{"formula": "rock-salt AgBr", "sg": "Fm-3m", "xc": "r2SCAN+rVV10", "bulk modulus [GPa]": 50, "experiment": "bulk modulus 37.77 GPa (isothermal)"}
{"formula": "V2Co2GaSb", "sg": "I-42d", "xc": "DFT-r2SCAN", "bulk modulus [GPa]": 172}